Calculated properties

Compound; Symmetry; Case; Method; Remark; Result; expt.
Ba₅In₂Sn; Fmmm; -; DFT-r2SCAN; -; "cell length a 12.73 angstrom; b-axis lattice constant 12.73 angstrom; lattice constant c 17.56 angstrom"; -
alpha′-Ga₂S₃; Cc; Se atom occupying a Ga lattice site (site 2 of 2), Se doping level: 25%; DFT-r2SCAN; doubtful; cell length a 11.31 angstrom; -
Ga₂NSb; Pmc2₁; under 6 GPa; DFT-r2SCAN; -; "cell length a 3.613 angstrom; b-axis lattice constant 6.472 angstrom; lattice constant c 6.037 angstrom; theoretical density 6.473 g cm⁻³; mean NN distance 2.124 angstrom; d_min(N–first shell) 1.949 angstrom"; -
In3Ga3PAs5; R3; -0.5% uniaxial strain along [0001]; DFT-r2SCAN; -; "cell length a 7.149 angstrom; lattice constant c 20.37 angstrom; theoretical density 5.299 g cm⁻³; mean NN distance 2.490 angstrom; d_min(P–first shell) 2.439 angstrom; first-shell P bond distance (max.) 2.573 angstrom"; -
NiPdSi; P4/nmm; -; DFT-r2SCAN; -; "cell length a 3.533 angstrom; lattice constant c 6.041 angstrom; theoretical density 8.509 g cm⁻³; mean NN distance 2.319 angstrom; average distance between Ni and its 8 nearest neighbours 2.394 angstrom"; -
C₃H₆N₁₀O₃; P1; under 4 GPa; r2SCAN+D3(BJ); doubtful; "cell length a 3.810 angstrom; first-shell O bond distance (max.) 1.266 angstrom"; C3H6N10O3 (P1): a = 3.994, b = 6.999, c = 7.979 Å (single crystal, 296 K, single-crystal XRD, on the paper's own axes)
zircon-type O₄VYb; -; -; DFT-HSE06; -; "cell length a 7.002 angstrom; lattice constant c 6.193 angstrom; theoretical density 6.301 g cm⁻³; mean NN distance 1.788 angstrom"; a = 7.034, c = 6.243 Å (tetragonal)
α-OSn; -; -; revPBE; -; "cell length a 3.899 angstrom; lattice constant c 5.391 angstrom"; a = 3.79, c = 4.83 Å (romarchite)
gamma-CsI₃Pb; -; -0.8% [100] uniaxial strain; DFT-HSE06; -; "cell length a 10.74 angstrom; b-axis lattice constant 4.871 angstrom; lattice constant c 18.12 angstrom; theoretical density 5.052 g cm⁻³; mean NN distance 3.339 angstrom; d_min(Cs–first shell) 3.957 angstrom"; CsI3Pb (Pnma): a = 8.864, b = 12.484, c = 8.578 Å (295 K, diffraction, on the paper's own axes)
Cd₃Se₈Zn₅; Pmm2; -; DFT-r2SCAN; -; "cell length a 4.108 angstrom; b-axis lattice constant 4.108 angstrom; lattice constant c 23.60 angstrom"; -
cubic B₁₂Sc; -; under 1.5 GPa; DFT-r2SCAN; -; "cell length a 7.387 angstrom; theoretical density 2.879 g cm⁻³; mean NN distance 1.767 angstrom; d_min(Sc–first shell) 2.744 angstrom; first-shell Sc bond distance (max.) 2.744 angstrom; volumetric strain -0.659 %"; "B12Sc (UB12 type, Fm-3m) at ambient pressure: a = 7.422 Å (X-ray powder diffraction); B12Sc (cubic, Fm-3m) at ambient pressure: density = 2.836 g/cm³ (X-ray density)"
HgK₂Te; Fm3̄m; -; DFT-HSE06; -; "cell length a 8.378 angstrom; theoretical density 4.590 g cm⁻³; mean NN distance 3.628 angstrom"; -